r²SCAN+U run on FeAl(BO3)2 in R-3, #148, temperature: 300 (remark: without scattering by spins) finished: lattice thermal conductivity in its best direction at 300 K by the Boltzmann equation in r2SCAN+U = 22.06 W/(m K), mean lattice thermal conductivity with one isotope of each element at 300 K by the Boltzmann equation in r2SCAN+U = 21.30 W/(m K), lattice thermal conductivity along a at 300 K by the Boltzmann equation in r2SCAN+U = 22.06 W/(m K), lattice thermal conductivity along b at 300 K by the Boltzmann equation in r2SCAN+U = 22.06 W/(m K), lattice thermal conductivity along c at 300 K by the Boltzmann equation in r2SCAN+U = 18.93 W/(m K)
DD-RSH-CAM run on ZrSnPtS6 in P3m1, #156 finished: calculated band gap = 1.33 eV
G0W0@r²SCAN run on Hf4S7Cl in P3m1, #156, start: r²SCAN finished: lifetime of electrons at 2 eV by G0W0 = 1.5 fs, inelastic mean free path of electrons at 2 eV by G0W0 = 0.5 nm, inelastic mean free path of electrons at 5 eV by G0W0 = 0.5 nm
hybrid DFT (HSE06) run on KCdCrBr6 in P312, #149, biaxially strained by +1% in the (0001) plane, cell otherwise fixed finished: largest spin moment on one atom = 3.062 μB, energy relative to the unstrained cell = 1.014 meV/atom, mean in-plane stress, positive in tension = 0.498 GPa
r²SCAN+rVV10 with HSE06 band edges run on fcc Rh (110) on top of zircon-type HfSiO4 (101) (remark: this method failed a lab check: a barrier's change between two metals on one substrate) finished: electron barrier = 3.78 eV, hole barrier = 3.51 eV
HISS run on radium sulfide (RaS) in P6_3/mmc, #194 finished: volume = 35.0 Å³ per atom
DFT (r2SCAN) run on YNi4ZnGa2 in R-3m, #166 finished: electrons per atom (filled shells, Y 4d) = 2.1, band centre from the Fermi level (filled shells, Y 4d) = -2.02 eV, electrons per atom (filled shells, Ni 3d) = 8.9, band centre from the Fermi level (filled shells, Ni 3d) = -1.84 eV, electrons per atom (filled shells, Zn 3d) = 9.9, band centre from the Fermi level (filled shells, Zn 3d) = -7.53 eV
DFT (r2SCAN) run on LiPd2O4 in Imma finished: distance to the next valence band of its spin = 0.00 eV
MN12-SX run on AlB2N3 in Cmc2_1, #36, under an applied pressure of 12 GPa finished: calculated band gap = 5.89 eV
DFT (r2SCAN) run on Li3Cu2W4O16 in P1 finished: energy above hull = 43 meV/atom, cohesive energy = 5.62 eV/atom, density = 6.91 g/cm³, formation energy with spin-orbit coupling = -2.020 eV/atom, cohesive energy with spin-orbit coupling = 5.56 eV/atom
hybrid DFT (HSE06) run on K2AuPuO6 in I4/mmm finished: calculated band gap = 1.88 eV
r²SCAN+rVV10 and r²SCAN run on Ba2OSe in P4/nmm, #129 finished: electron Frohlich coupling = 2.59, electron polaron binding = 78 meV, electron polaron mass = 0.80 m_e, hole Frohlich coupling = 5.41, hole polaron binding = 171 meV, mean longitudinal polar phonon = 29 meV
DFT (r2SCAN) run on ZrNi5Zn7 in Imm2 finished: interband ε2 (3 eV) = 13, interband ε2 (5 eV) = 6.8
DFT (r2SCAN) run on BaTaF7 in Pa-3, #205, small electron polaron finished: trapping energy = 1.36 eV, level below conduction band = 2.78 eV, distortion energy = 1.42 eV, hopping barrier = 0.39 eV
DFT (r2SCAN) run on Ti2MoC2 in C2/m, #12 finished: unscreened plasma energy of free electrons = 3.53 eV, least unscreened plasma energy over polarisations = 3.13 eV, lowest plasmon = 22.56 eV, sunlight absorbed by an opaque piece = 45 %, daylight through a 10 nm film = 28 %, width of hyperbolic range = 0.00 eV
hybrid DFT (HSE06) run on InPS4 in P-1, #2 finished: calculated least direct gap = 3.01 eV, calculated band gap with spin-orbit coupling = 2.84 eV; vs observed: InPS4 (I-4): band gap = 3.44 eV
DFT (r2SCAN) run on Na4CaU3N8 in R-3m, #166 finished: energy above hull = 0.0 meV/atom, cohesive energy = 5.00 eV/atom, density = 6.80 g/cm³, formation energy with spin-orbit coupling = -1.217 eV/atom
DFT (r2SCAN) run on K2SnH6 in P-3m1 finished: volume = 14.3 Å³ per atom
r²SCAN+rVV10 run on Rb2Sb2Te3S in P1, #1 finished: energy above hull = 33 meV/atom, cohesive energy = 2.87 eV/atom, density = 4.40 g/cm³, formation energy with spin-orbit coupling = -0.634 eV/atom
DFT (r2SCAN) run on Ti3AuC in Pm-3m, #221 finished: bulk modulus = 183 GPa
DFT (r2SCAN) run on β-tin tetraborate finished: elastic constant (C44) = 103 GPa, elastic constant (C55) = 131 GPa, elastic constant (C66) = 127 GPa
DFT (r2SCAN) run on GaAl7O12 in R-3, #148 finished: mean linear thermal expansion at 300 K = 5.7 ppm/K, mean linear thermal expansion from 300 to 1000 K = 7.7 ppm/K, fully quasi harmonic thermal expansion at 300 K = 5.8 ppm/K, mean Gruneisen parameter at 300 K = 1.36, thermal pressure at 300 K = 4.2 MPa/K, zero point swelling = 0.92 % of volume
r²SCAN+U+rVV10 run on TlNiInCl6 in P312, #149 finished: field gradient Vzz (In) = 1.24 ×10²¹ V/m², field gradient's asymmetry (In) = 0.00, quadrupole coupling size (In) = 23.1 MHz, highest NQR line (In) = 3.84 MHz, field gradient Vzz (Cl) = -11.2 ×10²¹ V/m², field gradient's asymmetry (Cl) = 0.51
DFT (r2SCAN) run on Er2MgSi2 in P4/mbm (remark: 4f levels left out) finished: calculated band gap = 0.00 eV